1. CrAs2O7 (P-1): r²SCAN calculated band gap 0.64 eV
2. gallium monoiodide (GaI) (Cmcm, No. 63): HSE06+D3 volume per atom 29.4 Å³/atom
3. aluminum tetraoxycarbide (Al4CO4) (Cmc21, No. 36): r²SCAN enthalpy of formation -2.51 eV per atom; vs expt.: formation enthalpy -2303 kJ/mol (powder, 298.15 K, vapour pressure measurements)
4. ScCrCoB6 (Pmma): PBE density 4.92 g/cm^3, decomposition energy (negative if stable) 22 meV atom⁻¹, cohesive energy 6.20 eV per atom, N(E_F) 0.33 per eV per atom
5. KNa2B3O6 (Cc, No. 9): HSE06, on the structure from r²SCAN electronic contribution to the relative permittivity at the HSE06 level 2.30
6. MnFe2TcO6 (Pc): r²SCAN+U maximum local magnetic moment 4.01 μ_B, magnetization 0.00 T, energetic preference for ferromagnetism over the lowest-lying alternative ordering -234 meV per magnetic atom
7. YHfTaO6 (C2/c, No. 15): HSE06 enthalpy of formation -3.44 eV per atom
8. ReCoB (P-62m, No. 189): r²SCAN G-modulus 150 GPa, E-modulus 395 GPa